First-principles data

Compound	Space group	System	experiment	Method	Remark	Result
V5Mn4Co	P4/mmm	-	-	DFT-r2SCAN	-	electronic density of states at the Fermi level N(E_F) 0.51 per eV per atom
Ba2LaInS5	Cmc21	-	-	DFT-r2SCAN	-	powder d_eff 6.38 pm/V; largest nonlinear optical coefficient d with fundamental and second harmonic polarised in the same direction 11.2 pm/V; nonlinear optical Miller delta δ_M 0.073 pm/V
TaTi2C3	Pnma	-	-	DFT-r2SCAN	-	K_0 291 GPa
HfCu2BaSe4	I222	-	-	r2SCAN with spin–orbit coupling	-	spin splitting of the valence band 0.00 meV; CB spin splitting 84 meV
Al3Ba4Si	Pmm2	-	-	DFT-r2SCAN	-	stiffness coefficient c44 13.9 GPa; stiffness coefficient c55 11.8 GPa; stiffness coefficient c66 24.2 GPa
olivine-type Cd2GeO4	Pnma	-	-	r2SCAN+D3	-	heat of formation -1.59 eV per atom
Hg4Pt	Im-3m	-	-	DFT-r2SCAN	-	calculated band-gap energy (incl. SOC) 0.00 eV
Hg2Cs2Br2I3Cl	Pm	uniaxial strain ε = +0.8% along [001]	-	GW (G0W0 from HSE06)	-	calculated band gap 4.34 eV
ZrIr6Al5	Cmmm	-	-	DFT-r2SCAN	-	imaginary part of the interband dielectric function at 3 eV 15; imaginary part of the interband dielectric function at 5 eV 11
CoWB	Pnma	-	-	r2SCAN with spin–orbit coupling	The undoped crystal's own electrons and holes change the coefficient by 10 μV/K or more up to 10²¹ per cm³ at 300 K, up to 10²¹ at 600 K and up to 10²¹ at 900 K, and the second set's often at heavier doping and lower temperature too. Those values, of which some even have their sign reversed, hang on the overlap, and on giving electrons and holes the same relaxation time. r2SCAN can close a real gap. HSE06 gives these bands no gap	300 K thermoelectric power (TEP) without doping -5 μV/K; 600 K thermoelectric power (TEP) without doping -10 μV/K; 900 K thermoelectric power (TEP) without doping -11 μV/K
BaCuV2O7	Pnma	-	-	DFT-r2SCAN	-	square root of the per-axis mean-square displacement (MSD) of Ba at 298 K 0.093 angstrom; square root of the per-axis mean-square displacement (MSD) of Cu at 298 K 0.082 angstrom; square root of the per-axis mean-square displacement (MSD) of V at 298 K 0.079 angstrom; square root of the per-axis mean-square displacement (MSD) of O at 298 K 0.112 angstrom
Sc2SeS2	Immm	-	-	r2SCAN+rVV10	-	K_0 62 GPa
Sn4IrLi	I4/mcm	-	-	DFT-r2SCAN	metallic, and in good metals electrons carry most of the heat	bulk modulus divided by modulus of rigidity 1.42; longitudinal wave velocity 4.17 km/s; transverse sound velocity 2.51 km/s; Debye-averaged speed of sound 2.78 km/s; Debye temperature 300 K; κ_L,min 0.68 W/(m·K)
CuRb2Cl2F2	I4/mmm	-	-	r2SCAN+U	-	per-atom electron population of the occupied Rb(4p) states 6.0; barycentre of the filled part of the Rb 4p band referenced to the valence band edge E_v -8.06 eV; per-atom electron population of the occupied Cu(3d) states 9.2; barycentre of the filled part of the Cu 3d band referenced to the valence band edge E_v -3.17 eV; per-atom electron population of the occupied Cl(3p) states 5.7; barycentre of the filled part of the Cl 3p band referenced to the valence band edge E_v -1.29 eV
scheelite-type ScVO4	I41/a	-	-	SevenNet-0 (machine-learned potential)	-	lowest optical-branch frequency at the BZ center (negative for an imaginary mode) 134.4 cm-1
Ba3SeTe2	P-3m1	-	-	PET-MAD-S 1.6 (machine-learned potential)	-	volume per atom 41.1 A^3/atom
Al2GaBP4	R3m	-2.4% (0001) biaxial strain	-	DFT-PBEsol	-	lowest optical-branch frequency at the BZ center (negative for an imaginary mode) 71.76 cm-1
AgNCO	Cmcm	+1.6% (010) biaxial strain	-	r2SCAN+D3(BJ)	-	lowest optical-branch frequency at the BZ center (negative for an imaginary mode) 24.29 cm-1
Mo3As	Pm-3n	-	-	DFT (LDA)	-	volume per atom 14.6 A^3/atom
Ni3ScP2	C2/m	-	-	DFT-r2SCAN	-	closest Ni–P contact distance 2.13 angstrom; closest Sc–P contact distance 2.74 angstrom
PuSrRb2Br8	P-1	-	-	r2SCAN+U	-	average net Bader charge per Rb atom 0.86 e; average net Bader charge per Sr atom 1.62 e; average net Bader charge per Pu atom 2.11 e; average net Bader charge per Br atom -0.68 e
C16H12ClFO3S	P-1	-	-	r2SCAN+rVV10	-	formation energy relative to the convex hull 252 meV per atom; atomization energy per atom 5.08 eV per atom; mass density 1.62 g/cm^3
La2SrS2F4(100) surface	I4/mmm	4.0 Å thick	-	DFT-HSE06	-	surface EA 1.79 eV
Sc2Te3	C2/m	-	Sc2Te3 (Fddd): volume = 29.41 Å³/atom (298 K, diffraction)	r2SCAN+rVV10	-	volume per atom 29.7 A^3/atom
Th3In5	Cmcm	(110) surface, ending in In over Th	-	DFT-r2SCAN	-	workfunction 3.84 eV
SbPO2Cl6	P21/c	-	-	DFT-HSE06	-	calculated band gap 3.75 eV
AmCe5N6	C2/m	-	-	DFT-r2SCAN	-	electronic density of states at the Fermi level N(E_F) 0.87 per eV per atom
UY3Tl4Te8	R-3m	-	-	r2SCAN+rVV10	-	heat of formation -1.14 eV per atom
N-for-Si substitution at the C49-TiSi2(131)//Si(111) interface	-	1.3×10¹⁴ atoms/cm²	-	DFT-HSE06	another sort of site lies lower; a nearly equal site gives another shift; the reference site may not be converged; this method puts another site lower; an idealized interface; the same calculation in r2SCAN failed its lab check	interfacial segregation energy (Si bulk reference) -1.56 eV; ΔE_seg from C49-TiSi2 -1.50 eV; impurity energy difference between bulk C49-TiSi2 and bulk Si, E(C49-TiSi2) − E(Si) -0.06 eV
VSn2F6	P-3m1	-	-	r2SCAN+U	-	per-atom electron population of the occupied Sn(5s) states 1.7; barycentre of the filled part of the Sn 5s band referenced to the valence band edge E_v -5.36 eV; per-atom electron population of the occupied Sn(5p) states 0.9; barycentre of the filled part of the Sn 5p band referenced to the valence band edge E_v -5.70 eV; per-atom electron population of the occupied V(3d) states 3.4; barycentre of the filled part of the V 3d band referenced to the valence band edge E_v -0.56 eV
PtSrO3	Cmcm	-	-	DFT-PBEsol	-	lowest optical-branch frequency at the BZ center (negative for an imaginary mode) 103.3 cm-1
La2SiO5	P21/c	-	-	DFT-r2SCAN	-	volume per atom 14.7 A^3/atom